Simulation summary

the (100) Pr2Ni2Cd surface in P4/mbm (a half-occupied layer of Cd termination above Ni) was studied in r²SCAN, where its outer atoms move out from slab middle (Cd) equals -0.18 Å. Within r2SCAN+rVV10, CsHgCl2 in I4/mmm is found to have a formation energy of -1.5 eV/atom. Within r2SCAN with HSE06 band edges, Al_Ge in melilite-type Ba2ZnGe2O7 is found to have a transition level above valence band (0/-1) of 1.66 eV and a transition level below conduction band (0/-1) of 3.38 eV. C18H20N2O14S2 in P-1 was studied in r2SCAN+rVV10, where its distance to the next valence band equals 0.25 eV. Within r2SCAN+rVV10, orthorhombic Sb2Se3 in Pnma is found to have a volume of 28 Å³/atom. Measurements on Sb2Se3 (Pnma) find a volume of 27.09 Å³/atom (diffraction). C12H10N2O4S in P-1 was studied in HSE06, where its calculated least direct gap equals 3.14 eV and its calculated band gap with spin-orbit coupling equals 3.06 eV. Within r2SCAN+rVV10, Ba4As2Te in I4_1/amd is found to have a bulk modulus of 23 GPa. the (110) trifluorosulfonium tetrafluoroborate surface in I-42m was studied in r2SCAN+rVV10, where its surface energy equals 0.0 J/m2. Sc3RuGa3Si2 in P-62m was studied in r²SCAN, where its elastic constant (C11) equals 193 GPa, its elastic constant (C12) equals 56.9 GPa, its elastic constant (C13) equals 82.7 GPa, its elastic constant (C33) equals 213 GPa and its elastic constant (C44) equals 91.9 GPa. Within r²SCAN, La2Cu3Si in Pmm2 is found to have an elastic Debye temperature of 213.1 K. Pb2OsF8 in P-1 was studied in HSE06, where its calculated least direct gap equals 2.43 eV. Within r2SCAN+rVV10, the (101) CsAgO surface in I4/mmm (a half-occupied layer of Cs termination above O) is found to have a tensile surface stress averaged over directions of 0.2 N/m.